Computed values

With DFT-r2SCAN, we obtain for PrTiN2 in Pmmn a mean atomic volume of 13.7 A^3/atom.

With r2SCAN+rVV10, we obtain for cubic In₂PtNa in #225 a mean atomic volume of 18.8 A^3/atom.

Calculations on orthorhombic trinickel silicide (Ni₃Si) in #59 with DFT-r2SCAN yield a mean atomic volume of 10.4 A^3/atom.

With r2SCAN+rVV10, we obtain for tetragonal NpK₂O₄ in #139 a mean atomic volume of 17.1 A^3/atom.

Calculations on rhombohedral ZnIr₂Li₆ in #166 with DFT-r2SCAN yield a mean atomic volume of 13.3 A^3/atom.

Calculations on orthorhombic Cu₄Mg₉Y₁₁ in #65 with DFT-r2SCAN yield a mean atomic volume of 25.2 A^3/atom.

Calculations on hexagonal Fr₃OBr in #194 with DFT-PBEsol yield a mean atomic volume of 38.6 A^3/atom.

With r2SCAN+rVV10, we obtain for monoclinic C₄H₁₀N₄O₂ in #15 a mean atomic volume of 8.3 A^3/atom. In the lab, C4H10N4O2 (C2/c) shows a volume of 9.58 Å³/atom (296 K, diffraction).